titanium palladium platinum germanide (Ti₃PdPt₂Ge₃) (space group P3m1), temperature: 300 by PET-OMAD, anharmonic (SCPH), static frequency at 300 K, on a structure that the potential relaxed and DFT didn't => static frequency of the lowest-lying zone-centre optic mode at 300 K by SCPH with a machine-learning interatomic potential 63 cm⁻¹
gadolinium iron germanide (GdFe₂Ge₂) (space group I4/mmm), double counting: fixed, kelvin: 600 by PBEsol+DMFT at 600 K with a fixed double counting => minimum of the magnetic-ion character at the VBM and at the CBM (DMFT, 0 if gapless or if the gap is set by a wide band) 0.0 %
cubic STO (space group Pm-3m), (001) in-plane biaxial strain of +0.8% by LDA (remark: without LO-TO splitting) => highest-frequency Γ mode without LO–TO splitting 561 cm⁻¹; vs measured: unstrained SrTiO3 (cubic perovskite, Pm-3m): highest zone-centre phonon 546 cm⁻¹ (earlier experimental reports)
N21 Si17 (space group C2/m) by r²SCAN => formation energy from the elements -1.20 eV atom⁻¹